{"formula": "YGa2AlN4", "sg": "I-4, tetragonal", "case": "on the lattice of ScGa2AlN4", "xc": "DFT (r2SCAN)", "remark": "without LO-TO splitting", "ω_max(Γ) [cm^-1]": 712}
{"formula": "TiBi2Sb", "sg": "Cmc21", "xc": "MACE-MPA-0 (machine-learned potential)", "remark": "without LO-TO splitting", "ω_max(Γ) [cm^-1]": 185}
{"formula": "La4N2S3", "sg": "C2/m", "xc": "r²SCAN+rVV10", "remark": "without LO-TO splitting", "ω_max(Γ) [cm^-1]": 566}
{"formula": "NaCdPO4", "sg": "I-4", "xc": "MACE-MPA-0 (machine-learned potential)", "remark": "without LO-TO splitting", "ω_max(Γ) [cm^-1]": 956}
{"formula": "ordered Sc3Si0.5Ge0.5C", "sg": "Fm-3m, cubic", "xc": "DFT (r2SCAN)", "remark": "without LO-TO splitting", "ω_max(Γ) [cm^-1]": 584}
{"formula": "K2ZnP2O7", "sg": "P42/mnm, tetragonal", "xc": "DFT (r2SCAN)", "remark": "without LO-TO splitting", "ω_max(Γ) [cm^-1]": 1251}
{"formula": "Rh2MgIn", "sg": "P4/mmm, tetragonal", "xc": "hybrid DFT (HSE06)", "remark": "without LO-TO splitting", "ω_max(Γ) [cm^-1]": 313}
{"formula": "ErMoO4Br", "sg": "P-1, triclinic", "xc": "DFT (r2SCAN)", "remark": "without LO-TO splitting", "ω_max(Γ) [cm^-1]": 967}
{"formula": "BaMgAl3", "sg": "I-4m2", "xc": "PET-OMAD-S (machine-learned potential)", "remark": "without LO-TO splitting", "ω_max(Γ) [cm^-1]": 319}
{"formula": "In3Ga2B2As7", "sg": "R3m, rhombohedral", "xc": "DFT-PBEsol", "remark": "without LO-TO splitting", "ω_max(Γ) [cm^-1]": 625}
{"formula": "BeZnS2", "sg": "Pmn21, orthorhombic", "xc": "hybrid DFT (HSE06)", "remark": "without LO-TO splitting", "ω_max(Γ) [cm^-1]": 590}
{"formula": "ordered Al0.5In0.5SiTe3", "sg": "P312, trigonal", "xc": "rev-vdW-DF2", "remark": "without LO-TO splitting", "ω_max(Γ) [cm^-1]": 477}
{"formula": "CuPt-ordered GaP0.5As0.5", "case": "at 1.5 GPa", "xc": "DFT (LDA)", "remark": "without LO-TO splitting", "ω_max(Γ) [cm^-1]": 369}
{"formula": "Be3HgS4", "sg": "Cmmm, orthorhombic", "xc": "DFT (r2SCAN)", "remark": "without LO-TO splitting", "ω_max(Γ) [cm^-1]": 451}
{"formula": "TiNi5", "sg": "C2/m, monoclinic", "xc": "MEAM (force field)", "remark": "without LO-TO splitting", "ω_max(Γ) [cm^-1]": 350}
{"formula": "zinc-blende ZnSe", "sg": "F-43m", "case": "at 1 GPa", "xc": "hybrid DFT (HSE06)", "remark": "without LO-TO splitting", "ω_max(Γ) [cm^-1]": 208, "expt.": "ZnSe (zinc blende, F-43m) at ambient pressure: highest zone-centre phonon 205 cm⁻¹ (powder, 300 K, Raman scattering)"}